| Compound | Symmetry | System | Functional | Remark | Result | observed |
|---|---|---|---|---|---|---|
| ThCdRb2O4 | P2/m | - | r2SCAN | - | electron effective mass 0.38 electron masses | - |
| orthorhombic perovskite terbium orthoferrite | - | - | PBE | - | formation energy -2.42 eV per atom | formation enthalpy = -1384 kJ/mol (compiled experimental thermochemistry) |
| MnIn2Zr2Se6 | C2/m | - | r2SCAN+rVV10 | - | hole mass (at 5° from the normal to the ab plane) 0.16 m_e; hole mass (at 5° from a) 0.42 m_e; hole mass (along b) 2.0 m_e | - |
| Fe3NiO6 | Cmmm | -3% [001] uniaxial strain | MS0 | - | density of states within about 0.2 eV of the Fermi level 0.170 states/eV per atom; spin polarisation near the Fermi level -28.00 %; largest spin moment on one atom 4.005 μB | - |
| CuY3O6 | P-1 | carbon dopant on an oxygen site, Wyckoff 2i, at 0.15 0.29 0.39 in direct coordinates | r2SCAN with HSE06 band edges | further charges may be stable | zero phonon line (hole capture at charge +1) 1.44 eV; relaxation energy (hole capture at charge +1) 0.55 eV; mean phonon energy (hole capture at charge +1) 65 meV; lower bound on the Huang Rhys factor (hole capture at charge +1) 8.4; classical barrier to nonradiative capture (hole capture at charge +1) 0.36 eV; emission peak if radiative (hole capture at charge +1) 0.89 eV | - |
| CaSnTeO6 | P312 | - | r2SCAN shifted to the HSE06 gap | - | refractive index at 589 nm (across c) 1.86; refractive index at 589 nm (along c) 1.79 | - |
| sinoite (disilicon dinitride oxide) | - | (110) surface plane | r2SCAN+rVV10 | - | surface ionization energy 6.93 eV | - |
| ScBiO4 | Cmmm | at 2 GPa | GLLB-SC | - | calculated band gap 2.25 eV | - |
| Ga3Pd2RhMg3 | P-62m | - | r2SCAN | - | volume 16.0 Å³ per atom | - |
| GaAu2 | Pnma | - | HSE06 | - | calculated band gap 0.00 eV | - |
| NaGeN | P63mc | - | r2SCAN | - | volume 14.1 Å³ per atom | - |
| SnNiRe | P-43m | at 5 gigapascals | PBEsol+DMFT | - | largest lasting moment of a d shell in the paramagnet 0.058 μB; largest instantaneous moment of a d shell 1.021 μB; mass enhancement of the quasiparticles 1.075 | - |